Compound  Symmetry  System  measured  Theory  Result
Ru₄Cu₃CaO₁₂  Im3̄  double counting: following, kelvin: 600  Ru4Cu3CaO12 (Im-3): Sommerfeld coefficient = 92 mJ/(mol K²) (above 2 K, from the low-temperature heat capacity, on a polycrystal)  PBEsol+DMFT at 600 K, paramagnetic  gap in the paramagnetic DMFT spectral function 0.0 eV; ratio of the DMFT effective mass to the band mass 5.1; Sommerfeld constant per formula unit calculated within DMFT 319.7 mJ/(mol K²); largest PM-state long-lived site magnetic moment along one axis calculated with DMFT 2.2 Bohr magnetons; largest equal-time local moment along one axis in DMFT 2.56 Bohr magnetons
ThCr2Si2-type Ni₂KSe₂  I4/mmm  -  band gap = 0 eV (a metal, no gap), Sommerfeld coefficient = 44 mJ/(mol K²) (with a mass enhanced only at low temperatures, from 2 to 10 K, by heat capacity, on a powder)  PBEsol+DMFT at 600 K with a fixed double counting, paramagnetic  gap in the paramagnetic DMFT spectral function 0.0 eV; ratio of the DMFT effective mass to the band mass 1.9; Sommerfeld constant per formula unit calculated within DMFT 27.2 mJ/(mol K²); largest equal-time local moment along one axis in DMFT 1.07 Bohr magnetons; largest PM-state long-lived site magnetic moment along one axis calculated with DMFT 0.3 Bohr magnetons